According to GGA-PBEsol, cubic Ni3Si (space group Pm-3m) (at 3 GPa) has an average Fermi velocity of 1.678 10⁵ m/s, a Drude plasma energy ħω_p averaged over directions of 1.867 eV and a ρ × λ (directional average) of 23.99 10⁻¹⁶ Ω m². According to GGA-PBEsol, tetragonal Al4Nb (space group P4/nmm) (compare: mixture) has an electronic band gap from the PBE functional revised for solids (PBEsol) of 0.00 eV. According to r²SCAN, HgGa2Te4 (space group P-42c) has an atomic volume of 32.9 A^3/atom. At the GGA-PBEsol level, hexagonal CdO6Sb2 (space group P63/mcm) shows a net spin moment of 0.00 Bohr magnetons per atom. At the r²SCAN+rVV10 level, trigonal CdPbSe2 (space group P3m1) shows a net spin moment of 0.00 Bohr magnetons per atom. At the GGA-PBEsol level, tetragonal ClLaO (space group P4/nmm) (at 3 GPa) (remark: without LO-TO splitting) shows a highest optical phonon frequency at Γ of 472 cm-1. At the r²SCAN+rVV10 level, orthorhombic O4SeZn (space group Pnma) shows a computed energy band gap of 3.06 eV. At the r²SCAN+U level, monoclinic CoF8Ti (space group Cm) shows a computed min. direct gap of 1.66 eV. At the DD-r²SCANH with spin-orbit coupling level, tetragonal AlKSe2 (space group I4/mcm) shows a computed energy band gap of 4.84 eV. As measured, SiO2 (P42/mnm) at ambient pressure has a thermal conductivity of 80 W/(m K) (single crystal, 295 K, time-domain thermoreflectance). According to PET-MAD-S 1.6 (machine-learned potential), stishovite (SiO2) (space group P42/mnm) (at 7.5 GPa) has an average lattice thermal conductivity at room temperature of 93.76 W m-1 K-1, a κL perpendicular to c at room temperature of 76.52 W m-1 K-1, a c-axis lattice thermal conductivity at room temperature of 128.2 W m-1 K-1 and a direction-averaged lattice contribution to the thermal conductivity at room temperature with every element isotopically pure of 96.05 W m-1 K-1. At the DFT-LDA level, rock-salt CTa (space group Fm-3m) (+0.8% biaxial strain in the (001) plane) shows a (ρλ)_ab of 6.929 10⁻¹⁶ Ω m², a ρλ along the c-axis of 6.980 10⁻¹⁶ Ω m², a strain energy of 3.546 meV per atom and a half-trace of the in-plane stress tensor (compression negative) of 6.613 GPa. At the PBEsol+DMFT at 600 K, paramagnetic level, Ac2NiAlO6 (space group I4/mmm) (double counting: following, kelvin: 600) shows a DMFT band gap in the paramagnetic phase of 0.0 eV, a largest long-time local moment (z component, paramagnetic DMFT) of 1.0 μB and a largest equal-time local moment ⟨m_z²⟩^(1/2) from dynamical mean-field theory (DMFT) of 1.36 μB.